DFT results

We ran rSCAN on Rb2CAs2 (space group C2/m) and found that its atomic volume is 35.4 Å³/atom. We ran DFT-r2SCAN on a neutral Sb antisite on the Ga site (SbGa) (site 1 of 3) in ordered In0.25Ga0.75Sb (space group Pm, monoclinic) (supercell of 32 atoms) and found that its net spin magnetisation per cell is 0.000 μB and its largest atomic spin magnetic moment is 0.000 μB. When ordered InAs0.25P0.75 (space group Pm-3m, cubic) (uniaxial strain ∥ [110]: -2%) is calculated with DFT-PBEsol, the lowest optical-branch frequency at the BZ center (negative for an imaginary mode) is 36.07 1/cm. We ran DFT-r2SCAN on As2Cs2O6Sr (space group R-3m, rhombohedral) and found that its energy offset between the first and second valence bands is 0.72 eV. We ran r2SCAN+rVV10 on amorphous As30Ge29Se41 (remark: a learned potential made the glass; this method failed its lab check; its conductivities tend to be low) and found that its Allen–Feldman thermal conductivity κAF at T = 600 K is 0.174 W m⁻¹ K⁻¹. When Mg2STe (space group P3m1) (-3% uniaxial strain along [0001], other dimensions held) is calculated with sX-LDA, the theoretical energy gap is 2.12 eV. When C8H3F2NO (space group P212121, orthorhombic) is calculated with r2SCAN+rVV10, the distance to the convex hull is 391 meV/atom, the cohesive energy is 5.47 eV per atom and the ρ is 1.75 g cm⁻³. When Rb2Te3Tl2 (space group C2/m, monoclinic) is calculated with r2SCAN+rVV10, the occupied Te 5s band center relative to the Fermi level is -10.57 eV, the tellurium 5p occupation number per atom is 4.6 and the occupied Te 5p band center relative to the Fermi level is -1.79 eV. When Eu2O7Sn2 pyrochlore is calculated with DFT-r2SCAN, the mean on-site interatomic force constant (IFC) for Eu is 190 N/m, the mean on-site interatomic force constant (IFC) for Sn is 424 N/m and the mean on-site interatomic force constant (IFC) for O is 194 N/m. We ran DFT-r2SCAN on K2O6PV (space group P21/c, monoclinic) and found that its root mean square displacement (RMSD) of K along the crystallographic a axis at 298 K is 0.163 Å, its √⟨u_b²⟩ of K at 298 K is 0.157 Å, its 298 K rms displacement ⟨u_c²⟩^(1/2) of potassium atoms is 0.187 Å, its root mean square displacement (RMSD) of V along the crystallographic a axis at 298 K is 0.113 Å, its √⟨u_b²⟩ of V at 298 K is 0.130 Å and its 298 K rms displacement ⟨u_c²⟩^(1/2) of vanadium atoms is 0.108 Å. When N2SrZr (space group R-3m, rhombohedral) is calculated with DFT-HSE06, the theoretical smallest direct gap is 1.73 eV and the theoretical band gap with SOC is 1.15 eV. When TbMnO3 (space group Pnma) is calculated with optB88-vdW, the atomic volume is 11.4 Å³/atom. When it is measured, the volume is 11.49 Å³/atom (diffraction). When C12H16Br2MnN8 (space group C2/c, monoclinic) is calculated with r2SCAN+rVV10 shifted to the HSE06 gap, the refractive index n (λ → ∞) is 1.70, the high-frequency dielectric constant ε∞ is 2.88, the index of refraction at 589 nm is 1.72, the optical anisotropy Δn in the long-wavelength limit is 0.086, the birefringence at a wavelength of 589 nm is 0.091 and the νd is 43. When ThPt2Si2 (space group P4/nmm) is calculated with DFT-r2SCAN, the thorium 6d occupation number per atom is 2.9, the occupied Th 6d band center relative to the Fermi level is -3.14 eV, the thorium 5f occupation number per atom is 0.6, the occupied Th 5f band center relative to the Fermi level is -2.28 eV, the platinum 5d occupation number per atom is 8.9 and the occupied Pt 5d band center relative to the Fermi level is -4.55 eV. When Ga5InSb6 (space group Pmm2, orthorhombic) is calculated with DFT-r2SCAN, the theoretical direct band gap is 0.238 eV. We ran DFT-r2SCAN on AuCHf2 (space group P63/mmc, hexagonal) (remark: metallic, and in good metals electrons carry most of the heat) and found that its bulk/shear modulus ratio is 2.64, its speed of longitudinal sound waves is 4.21 km s⁻¹, its shear sound velocity is 2.11 km s⁻¹, its average speed of sound is 2.37 km s⁻¹, its Debye temperature is 278 K and its minimum lattice thermal conductivity κ_min is 0.73 W m⁻¹ K⁻¹. We ran r2SCAN+rVV10 on ottemannite S3Sn2 (space group Pnma, orthorhombic) and found that its electron mass parallel to the c-axis is 0.44 m0, its effective mass of electrons along the crystallographic b axis is 0.58 m0 and its effective mass of electrons along the crystallographic a axis is 1.8 m0. When the Ca5GaZn4 (101) surface (space group P4/mmm, tetragonal) (10.6 Å thick) is calculated with DFT-HSE06, the theoretical energy gap is 0.00 eV. We ran r2SCAN with HSE06 band edges on an Ag vacancy (VAg) in AgO2Pt (space group P2/m, monoclinic) (Wyckoff 1c, x = 0, y = 0, z = 0.5, at equilibrium with the competing phases the host would decompose into) (remark: further charges may be stable) and found that its midgap formation energy is 0.43 eV. We ran r2SCAN + SOC on conduction electrons in Br3Cu2Rb (space group Cmcm, orthorhombic) and found that its Seebeck coefficient S at T = 900 K and doping concentration 1e+18 cm⁻³ is -496 μV/K, its Seebeck coefficient S at T = 900 K and doping concentration 1e+19 cm⁻³ is -301 μV/K and its Seebeck coefficient S at T = 900 K and doping concentration 1e+20 cm⁻³ is -128 μV/K. When AlBiCd2O6 (space group R3, rhombohedral) is calculated with MACE-MPA-0 (machine-learned potential), the lowest optical-branch frequency at the BZ center (negative for an imaginary mode) is 100.3 1/cm. When La8Sb3SnTe4 (space group R-3m, rhombohedral) is calculated with r2SCAN+rVV10, the mean Bader atomic volume of lanthanum is 24.8 Å^3, the mean Bader atomic volume of tin is 44.5 Å^3, the mean Bader atomic volume of antimony is 44.3 Å^3 and the mean Bader atomic volume of tellurium is 44.1 Å^3. We ran DFT-r2SCAN on In4Mg4Sr3 (space group Immm, orthorhombic) and found that its bare intraband plasma frequency ħω_p is 3.41 eV, its minimum Drude plasma frequency over polarization directions is 2.93 eV, its lowest volume plasmon energy Ep is 10.93 eV, its solar absorptance of an opaque sample is 40 %, its light transmittance τv of a 10 nm layer is 18 % and its hyperbolic bandwidth is 0.00 eV. When conduction electrons in BiLuO4 (space group P2/c, monoclinic) is calculated with HSE06 + SOC, the maximum PF/τ at 300 K is 2.5 ×10¹⁰ W/(m K² s), the maximum PF/τ at 600 K is 6.8 ×10¹⁰ W/(m K² s) and the maximum PF/τ at 900 K is 12 ×10¹⁰ W/(m K² s). When a Sc antisite on the vanadium site (Sc_{V}) in zircon-type O4ScV is calculated with r2SCAN with HSE06 band edges, the N_unpaired (q = +4) is 0.00, the N_unpaired (q = +3) is 1, the N_unpaired (q = +1) is 1, the N_unpaired (q = 0) is 0.00 and the N_unpaired (q = -2) is 0.00. We ran r2SCAN, against HSE06's band edges on interstitial Co in ZnMoO4 (space group P-1) and found that its defect donor level below the conduction band edge is 1.37 eV, its defect acceptor level above the valence band edge is 4.75 eV and its deepest defect level measured from the nearest band edge is 1.58 eV. When Au3Ca2SnZn4 (space group P-4m2, tetragonal) is calculated with DFT-r2SCAN, the closest Au–Zn contact distance is 2.50 Å, the closest Zn–Sn contact distance is 2.69 Å and the closest Ca–Zn contact distance is 3.26 Å. We ran DFT-r2SCAN on Cu2Eu3P4Zn2 (space group P-3m1, trigonal) and found that its occupied Zn 3d band center relative to the Fermi level is -8.11 eV, its phosphorus 3p occupation number per atom is 4.2 and its occupied P 3p band center relative to the Fermi level is -3.53 eV. When Ta6RhIr (space group Pm-3) is calculated with DFT-r2SCAN, the energy of the highest-frequency phonon mode is 34 meV. We ran DFT-r2SCAN on Cs2MnI6 (space group Fm-3m) and found that its magnetic transition temperature from mean-field theory (MFT) is 147 K, its Curie–Weiss θ is 147 K and its spin-wave bandwidth is 32 meV. When H at an interstitial site neighboring an O self-interstitial (H_{i}–O_{i}) in beta-Ga2O3 is calculated with DFT-HSE06 (remark: the host may rearrange around H_i–O_i(0)), the metastable (+/0) CTL above the VBM is 3.11 eV, the metastable (+/0) CTL below the CBM is 1.07 eV, the metastable (0/−) CTL above the VBM is 2.00 eV and the metastable (0/−) CTL below the CBM is 2.19 eV. When CoPd2Pt6 (space group P-6m2, hexagonal) is calculated with DFT-r2SCAN, the formation enthalpy is -0.02 eV per atom.